Computed values

* monoclinic Cs2MgPbSe2S2 (C2): r2SCAN volume 32.5 Å³ per atom
* monoclinic B2S3 (P21/c): LDA volume 18.3 Å³ per atom [experimental value: volume = 20.04 Å³/atom (diffraction)]
* tetragonal UCd (P4/mmm): r2SCAN volume 21.6 Å³ per atom
* tetragonal YAuCd (P4/mmm): r2SCAN volume 22.3 Å³ per atom
* orthorhombic ZnGeAsP (I2_12_12_1): r2SCAN+rVV10 volume 20.9 Å³ per atom
* tetragonal LaScAl2O6 (P4/mmm), 1/1 superlattice: LDA volume 9.8 Å³ per atom
* Cd2HgZnS4 (Pm), Pm order with 62% unlike pairs: PBEsol volume 23.5 Å³ per atom
* hexagonal ZrAl2 (P6/mmm), -3% [1-100] uniaxial strain: PBEsol volume 17.4 Å³ per atom